C22H16O2 (space group No. 7)
functional: r2SCAN+rVV10
energy above hull: 179 meV/atom
cohesive energy: 5.39 eV/atom
density: 1.38 g/cm³

C12H20N6O2 (space group No. 2)
functional: r2SCAN+rVV10 shifted to the HSE06 gap
refractive index at 589 nm (at 25° from b): 1.53
refractive index at 589 nm (nearly perpendicular to the ab plane): 1.73
refractive index at 589 nm (at 29° from a): 1.75

Sr2YPtO6 (space group No. 225)
functional: r2SCAN meta-GGA
states at the Fermi level: 0.38 per eV per atom

TiVGa2 (space group No. 123)
functional: r2SCAN meta-GGA
unscreened plasma energy of free electrons: 3.70 eV
least unscreened plasma energy over polarisations: 3.44 eV
lowest plasmon: 15.89 eV
sunlight absorbed by an opaque piece: 47 %
daylight through a 10 nm film: 25 %
width of hyperbolic range: 0.00 eV

C12H28NiP2Se4 (space group P21/c)
functional: r2SCAN+rVV10
lattice constant a: 9.223 Å
lattice constant b: 10.70 Å
lattice constant c: 12.68 Å
density: 2.052 g/cm³
mean distance to the nearest neighbour: 1.243 Å
β of the conventional cell: 128.0 °
measured: a = 9.287 Å (single crystal, 100 K, single-crystal X-ray diffraction, on the paper's own axes)

calcium bisulfide (0001) (space group No. 164)
functional: r2SCAN meta-GGA
surface ionization energy: 5.3 eV

HfZr3S8 (space group R-3m), at 300 K
functional: r2SCAN+rVV10
median speed (heat carriers along the best direction): 2.8 km/s
median lifetime (heat carriers along the best direction): 39 ps

NaGdGeO4 (space group Pnma)
functional: r2SCAN meta-GGA
isochoric specific heat at 298 K: 0.431 J/(g K)

melilite Sr2CoGe2O7 (100), top layer O, then Sr, from the bulk band edges
functional: r2SCAN+U
surface electron affinity: 3.4 eV

NaTl2RuCl6 (space group No. 225)
functional: r2SCAN+rVV10
site moments (Ru): 0.72 μB

AcInTe2 (space group No. 11)
functional: DFT-LDA
formation energy: -1.1 eV/atom

ordered K0.5Li0.5PO3 (space group No. 15)
functional: r2SCAN shifted to the HSE06 gap
refractive index at 589 nm (along b): 1.51
refractive index at 589 nm (at 17° from a): 1.52
refractive index at 589 nm (at 16° from c): 1.53

V10Si6P (space group No. 162)
functional: r2SCAN meta-GGA
calculated band gap: 0.0 eV

C8H6P2O2Te4 (space group No. 2), at 1.5 GPa
functional: rVV10
calculated band gap: 0.0 eV

Hf3TiSb2P2 (space group P3m1)
functional: r2SCAN meta-GGA
interband ε2 (0.5 eV): 57
interband ε2 (0.75 eV): 43
interband ε2 (1 eV): 34
interband ε2 (1.25 eV): 27
interband ε2 (1.5 eV): 22
interband ε2 (2 eV): 15

SrPd2Sn3 (space group No. 12)
functional: r2SCAN meta-GGA
formation energy: -0.6 eV/atom

Sr2Ag3Sn4Ge (space group No. 115)
functional: r2SCAN meta-GGA
interband ε2 (0.5 eV): 87
interband ε2 (0.75 eV): 40
interband ε2 (1 eV): 23
interband ε2 (1.25 eV): 16
interband ε2 (1.5 eV): 14
interband ε2 (2 eV): 15

copper magnesium tin selenide (space group No. 82), Al substituting for Sn
functional: r2SCAN with HSE06 band edges
transition level above valence band (0/-1): 0.05 eV
transition level below conduction band (0/-1): 0.92 eV

rhombohedral praseodymium aluminate (11-20), 5.3 Å film
functional: r2SCAN meta-GGA
remark: doubtful: it includes the strain energy of another functional's geometry
surface energy: 1.2 J/m2

SbNSe (space group No. 14)
functional: r2SCAN+rVV10 shifted to the HSE06 gap
calculated onset above band gap: 0.41 eV
onset of direct absorption at 10 per μm: 2.42 eV
direct absorption at 589 nm: 0.00 per μm
efficiency of an ideal solar cell 0.5 μm thick by direct absorption: 14.3 %

amorphous Sn57Al35Zn8 oxide
functional: r2SCAN+rVV10
remark: a learned potential made the glass; this method failed its lab check; its conductivities tend to be low
Allen-Feldman thermal conductivity (600 K): 1.03 W/(m K)

LiTl2AlCl6 (space group No. 225)
functional: r2SCAN shifted to the HSE06 gap
refractive index at long wavelengths: 1.94
electronic permittivity: 3.76
refractive index at 589 nm: 1.98
Abbe number: 30
onset of direct absorption at 1 per μm: 5.25 eV
calculated onset above band gap: 0.01 eV

Ti2PtAl3 (space group No. 65)
functional: r2SCAN meta-GGA
lowest optical phonon at the zone centre (negative if imaginary): 117.4 cm⁻¹

Sc4Se3S (space group Cmmm)
functional: r2SCAN meta-GGA
resistivity at 300 K (a): 84 μΩ cm
resistivity at 300 K (b): 61 μΩ cm
resistivity at 300 K (c): 47 μΩ cm